First-principles data

When Y2Sc5Ni2 (space group Cmce) is calculated with DFT-r2SCAN, the mean Bader atomic volume of yttrium is 29.8 Å3, the mean Bader atomic volume of scandium is 19.4 Å3 and the mean Bader atomic volume of nickel is 24.9 Å3.

When holes in Sc2S3 (space group C2/m) is calculated with r2SCAN+SOC, the peak thermoelectric power factor per relaxation time at 300 K for a thermopower magnitude of 100 μV/K or more is 7.6 ×10¹⁰ W/(m K² s).

When CoOs₂F₁₂ (space group P1̄, No. 2) is calculated with r2SCAN+U+rVV10, the occupation n_3d per Co atom is 7.1, the occupied Co 3d band centre relative to the VBM is -2.55 eV, the occupation n_5d per Os atom is 5.0, the occupied Os 5d band centre relative to the VBM is -4.40 eV, the occupation n_2p per F atom is 5.5 and the occupied F 2p band centre relative to the VBM is -4.31 eV.

We ran r2SCAN+rVV10 on Ta₂IrS₆ (space group C2/m, No. 12) and found that its B_0 is 46 GPa.

Experimentally, CeSbOSe2 (P4/nmm) has a band gap of 0.6 eV (powder, diffuse reflectance). When CeSbOSe2 (space group P21/m) is calculated with DFT-HSE06, the computed band gap E_g is 0.0 eV.

We ran DFT-r2SCAN on PrNi9Si2 (space group I41/amd) and found that its ΔE_f is -0.4 eV/atom.

We ran DFT-r2SCAN on a neutral Ni vacancy in NiPt8 (space group I4/mmm) (Ni-rich) and found that its unrelaxed defect formation energy is 1.10 eV.

We ran r2SCAN with HSE06 band edges on Bi3W on amorphous SiO2 (remark: a learned potential made the glass; doubtful) and found that its p-SBH is 5.16 eV.

We ran DFT-HSE06 on the yttrium dioxymonocyanamide (011̄1) surface (space group P3̄m1, No. 164) (top layer O, then N, from the bulk band edges) and found that its surface IP is 6.4 eV.

We ran r2SCAN+rVV10 on La₂Ge₂Te (space group R3̄m, No. 166) and found that its R(450 nm) is 38 %, its R(550 nm) is 42 %, its R(633 nm) is 53 % and its R(650 nm) is 55 %.

When MnV2S6 (space group C2/m) is calculated with r2SCAN+D3(BJ) (remark: doubtful; without LO-TO splitting), the ω_max(Γ) is 407 cm-1.

When magnesium carbodiimide (space group R3̄m, No. 166) is calculated with DFT-HSE06, the computed band gap E_g is 5.1 eV.

We ran DFT-r2SCAN on Zr₃Pd₂Zn₉ (space group Immm, No. 71) and found that its R(450 nm) is 46 %, its R(550 nm) is 54 %, its R(633 nm) is 58 % and its R(650 nm) is 59 %.

When Ba₂SrO₃ (space group Fddd, No. 70) (at 300 K) is calculated with DFT-r2SCAN, the phonon thermal conductivity along the a axis is 2.3 W/(m·K), the κ_ph ∥ b is 2.4 W/(m·K) and the c-axis phonon thermal conductivity k_ph is 2.2 W/(m·K).

When CsNaLi6Si8O20 (space group Pm) is calculated with DFT-HSE06, the computed band gap E_g is 6.0 eV.

When TcPd₅ (space group C2/m, No. 12) is calculated with DFT-r2SCAN, the atomic volume is 15 Å³/atom.